Calculated properties

Q: What does HSE06+D3 give for corundum-type Mg₄Nb₂O₉?
A: The εs is 12.5.
As measured, Mg4Nb2O9 (P-3c1) has a static permittivity of 12.4 (powder, microwave dielectric measurement).

Q: What does DFT-PBEsol give for NiAs-type MgTe (+1.5% (0001) biaxial strain)?
A: The εs is 20.2.
Measurements on unstrained MgTe (β, wurtzite, P63mc) find a static permittivity of 6.1.

Task: estimate the DFT-r2SCAN result for CdZn4S4Se (I-4m2).
Answer: εs 9.0

Task: estimate the r²SCAN and r²SCAN+rVV10 result for Au₂O(SeO₃)₂ (Pba2, orthorhombic).
Answer: εs 7.3